Simulation summary

We ran DFT-r2SCAN on Fe$_5$Y (I4mm, tetragonal) and found that its volume per atom is 14.7 Å³/atom. Measurements on Fe5Y (P6/mmm) find a volume of 13.90 Å³/atom (diffraction).

We ran EAM (force field) on Ag$_4$Al$_3$Cu (P2/m, monoclinic) and found that its volume per atom is 16.3 Å³/atom.

When GaGeY (I4$_1$md, tetragonal) is calculated with DFT-r2SCAN, the volume per atom is 20.6 Å³/atom.

We ran DFT-PBEsol on Cu2Sn (Pnma) and found that its volume per atom is 15.5 Å³/atom.